{"compound": "MnPt₃O₈(0001)", "space_group": "R3̄m", "system": "top layer 4 O, then MnPt₃", "method": "r²SCAN+rVV10", "calculated surface band gap [eV]": 1.60}
{"compound": "CaP", "space_group": "P-62m", "method": "r²SCAN with spin–orbit coupling", "remark": "The undoped crystal's own electrons and holes change the coefficient by 10 μV/K or more up to 10¹⁸ per cm³ at 600 K and up to 10¹⁹ at 900 K, and the second set's often at heavier doping and lower temperature too. Those values, of which some even have their sign reversed, hang on the gap, and on giving electrons and holes the same relaxation time. r2SCAN usually makes a gap too narrow. HSE06 gives these bands a gap of 0.97 eV", "undoped thermopower at 300 K with ∇T along a [μV K⁻¹]": 710, "undoped thermopower at 600 K with ∇T along a [μV K⁻¹]": 442, "undoped thermopower at 900 K with ∇T along a [μV K⁻¹]": 309, "undoped thermopower at 300 K with ∇T along c [μV K⁻¹]": -632, "undoped thermopower at 600 K with ∇T along c [μV K⁻¹]": -386, "undoped thermopower at 900 K with ∇T along c [μV K⁻¹]": -292}
{"compound": "CaNiPd₂Ga₄", "space_group": "R3̄m", "method": "r²SCAN", "Fermi-level DOS projected onto Ca 3d orbitals (per eV per Ca atom)": 0.31, "Fermi-level DOS projected onto Ni 3d orbitals (per eV per Ni atom)": 0.45, "Fermi-level DOS projected onto Pd 4d orbitals (per eV per Pd atom)": 0.19, "Fermi-level DOS projected onto Ga 4s orbitals (per eV per Ga atom)": 0.053, "Fermi-level DOS projected onto Ga 4p orbitals (per eV per Ga atom)": 0.29}
{"compound": "TiMoB", "space_group": "Cmcm", "method": "r²SCAN", "second-order elastic constant C11 [GPa]": 424, "second-order elastic constant C12 [GPa]": 138, "second-order elastic constant C13 [GPa]": 105, "second-order elastic constant C22 [GPa]": 472, "second-order elastic constant C23 [GPa]": 105, "second-order elastic constant C33 [GPa]": 508}
{"compound": "Cd₃BiI₃", "space_group": "Pm", "method": "PET-OMat-S (machine-learned potential)", "bulk modulus K [GPa]": 9}
{"compound": "K3YU2Te6", "space_group": "C2/m", "method": "r²SCAN+rVV10", "electron effective mass for density of states calculations [m_e]": 0.75, "effective density of states at the conduction band edge at 300 K [per cm³]": 1.6e+19, "energy offset of the next same-spin conduction band [eV]": 0.23, "ΔE from CBM to opposite-spin CBM [eV]": 0.31, "hole eff. mass [m_e]": 6.8, "m*_DOS,h [m_e]": 8.8}
{"compound": "SrNiIrSn₂", "space_group": "P4/nmm", "method": "GGA-PBEsol", "atomic volume [A^3/atom]": 21.3}
{"compound": "magnesium monoxide", "system": "N_O–Sc_Mg center", "method": "r²SCAN", "(2+/1+) defect level above the top of the valence band [eV]": -0.21, "(1+/0) defect level above the top of the valence band [eV]": 0.81}
{"compound": "Ru₃Pt₂Ni", "space_group": "P4/mmm", "system": "+1.5% biaxial (100) strain at constant perpendicular cell length", "method": "HSE", "calculated band gap [eV]": 0.00}
{"compound": "BaFeN₂", "space_group": "C2/c", "method": "HSE", "calculated band gap [eV]": 0.61}
{"compound": "NiPdPtGa", "space_group": "Pmmm", "method": "r²SCAN", "second-order elastic constant C44 [GPa]": 106, "second-order elastic constant C55 [GPa]": 94.3, "second-order elastic constant C66 [GPa]": 101}
{"compound": "Hf₂V₃Si₄", "space_group": "P2₁/c", "method": "r²SCAN", "avg. Im ε_inter for λ from 800 to 2500 nm": 37}
{"compound": "VFe₂Ni", "space_group": "P4/mmm", "system": "under 2.5 GPa pressure", "method": "r²SCAN", "remark": "doubtful", "wavenumber of the lowest-lying optical phonon at the Brillouin zone centre (negative if imaginary) [cm^-1]": 210.2}
{"compound": "C₃₈H₅₂N₂S₂", "space_group": "P1̄", "lab value": "a = 6.073 Å (single crystal, 100 K, single-crystal X-ray diffraction, on the paper's own axes)", "method": "HSE06+D3", "lattice parameter a [angstrom]": 5.890, "b-axis length [angstrom]": 11.56, "lattice parameter c [angstrom]": 12.16, "theoretical density [g cm⁻³]": 1.229, "average nearest-neighbor distance [angstrom]": 1.134}
{"compound": "Er(ClO₄)₃·H₂O", "space_group": "P1̄", "method": "r²SCAN", "bulk-to-shear modulus ratio": 1.94, "longitudinal speed of sound [km s⁻¹]": 3.45, "sound velocity v_T (shear mode) [km s⁻¹]": 1.91, "average speed of sound [km s⁻¹]": 2.13, "Debye characteristic temperature [K]": 273, "κ_L,min [W/mK]": 0.75}
{"compound": "MnNi₁₄Al", "space_group": "P4/mmm", "method": "r²SCAN", "nearest-neighbour Ni–Ni distance [angstrom]": 2.45, "shortest Mn–Ni distance [angstrom]": 2.48, "shortest Ni–Al distance [angstrom]": 2.48}
{"compound": "AgCuIn2Te2Se2", "space_group": "C2", "method": "HSE06 with spin–orbit coupling", "Seebeck coefficient α at 600 K without doping [μV K⁻¹]": -391, "Seebeck coefficient α at 900 K without doping [μV K⁻¹]": -266}
{"compound": "TaNb₆Zn", "space_group": "Amm2", "method": "r²SCAN", "Fermi-level DOS projected onto Ta 5d orbitals (per eV per Ta atom)": 1.10, "Fermi-level DOS projected onto Nb 4d orbitals (per eV per Nb atom)": 1.03, "Fermi-level DOS projected onto Zn 3d orbitals (per eV per Zn atom)": 0.038}
{"compound": "trigonal La₂O₃(0001) with a SrTiO₃(100) overlayer", "method": "r²SCAN+rVV10 with HSE06 band edges", "band offset VBM(SrTiO₃) − VBM(La₂O₃) [eV]": -0.280, "band offset CBM(SrTiO₃) − CBM(La₂O₃) [eV]": -2.22}
{"compound": "MgMn₅O₇F", "space_group": "R3m", "method": "r²SCAN+U", "atomic volume [A^3/atom]": 11.4}
{"compound": "Li₄PoO₅", "space_group": "P1̄", "method": "r²SCAN", "energy above the convex hull [meV per atom]": 0.0, "cohesive energy of the solid [eV/atom]": 3.93, "theoretical density [g cm⁻³]": 5.38, "formation energy per atom including spin-orbit coupling [eV/atom]": -1.595}
{"compound": "CaLa4Te5", "space_group": "I4/mmm", "method": "GGA-PBEsol", "remark": "without LO-TO splitting", "top zone-centre optical mode [cm^-1]": 180}
{"compound": "Ba₂HI₂Cl", "space_group": "P4̄m2", "method": "r²SCAN+rVV10", "zz component of the Ba electric-field-gradient tensor in its principal axis system [×10²¹ V/m²]": 3.14, "quadrupole asymmetry parameter for barium": 1, "Ba quadrupolar coupling constant C_Q (absolute value) [MHz]": 17.9, "highest-frequency Ba NQR line [MHz]": 10.3, "zz component of the H electric-field-gradient tensor in its principal axis system [×10²¹ V/m²]": 0.00, "zz component of the I electric-field-gradient tensor in its principal axis system [×10²¹ V/m²]": -4.95}
{"compound": "AlSiP", "space_group": "P3m1", "method": "HSE06 with spin–orbit coupling", "undoped thermopower at 900 K with ∇T along a [μV K⁻¹]": -98, "undoped thermopower at 900 K with ∇T along c [μV K⁻¹]": -756}